PtTi3C in Imma, orthorhombic / r2SCAN meta-GGA / average volume per atom: 14 A^3/atom
Al2ScSi2 in P-3m1, trigonal / r2SCAN meta-GGA / calculated bandgap: 0.0 eV
PdEuSbO6 in P-31c, trigonal / r2SCAN meta-GGA / average atomic basin volume of europium from Bader analysis: 15.8 Å^3 / average atomic basin volume of palladium from Bader analysis: 10.8 Å^3 / average atomic basin volume of antimony from Bader analysis: 9.0 Å^3 / average atomic basin volume of oxygen from Bader analysis: 13.7 Å^3
Zn3HgMgSe5 in R3m, rhombohedral / DFT (PBEsol) (remark: doubtful) / κL,c(300 K): 0.786 W/(m K)
ZnRhCoV in P4mm, tetragonal / r²SCAN + SOC / Co orbital magnetic moment (spin quantization axis along c): 0.051 μ_B / Rh orbital magnetic moment (spin quantization axis along c): 0.002 μ_B / Co orbital moment for magnetization along the a axis: 0.050 μ_B / Rh orbital moment for magnetization along the a axis: 0.004 μ_B
V3RbO8 in P21/m, monoclinic / r2SCAN meta-GGA / E above hull: 0.0 meV per atom / cohesive energy of the solid: 5.65 eV/atom / density: 3.66 g/cm³
HfMnO3 in R-3, rhombohedral / HSE06 hybrid DFT / calculated Eg (direct): 4.96 eV
TiSrN2 in P4/nmm, tetragonal, (1 0 0) face, slab thickness = 5.8 Å / HSE12+SOC / calculated direct band gap: 2.719 eV [observed: bulk TiSrN2 (P4/nmm): band gap = 1.63 eV (polycrystal, optical absorption edge)]
CsBiN in C2/m / DFT (PBEsol) / average volume per atom: 36 A^3/atom
V2Nb3Ta2B4C4 in Immm, orthorhombic / r2SCAN meta-GGA / signed distance to the hull of all other phases (positive above): -16 meV per atom / N(EF): 0.19 per eV per atom
Nb2Hf2CN3 in P-3m1, trigonal / HSE03 / average DOS within approximately ±0.2 eV of the Fermi level: 0.257 states/eV per atom
RhCaSr3O6 in R-3c, rhombohedral, (02-21) face, O termination above SrCaO (out of SrCaO2) and O, from the bulk band edges / HSE06 hybrid DFT / E_vac − E_VBM: 4.2 eV
Na2P3 in Fmmm, orthorhombic / HSE06 hybrid DFT / calculated Eg (direct): 0.90 eV / calculated band gap with SOC: 0.64 eV
UGaTlBr6 in P-31c, trigonal / r²SCAN+U / total magnetic moment per atom: 0.2 μB per atom
Ca3Cu2Zn2As4 in P-3m1, holes / HSE06 + SOC / (PF/τ)_max (300 K, abs(S) ≥ 100 μV/K): 3.9 ×10¹⁰ W/(m K² s)
C5H4O2 in Pna21, orthorhombic / r²SCAN+rVV10 / E above hull: 294 meV per atom / cohesive energy of the solid: 5.16 eV/atom / density: 1.53 g/cm³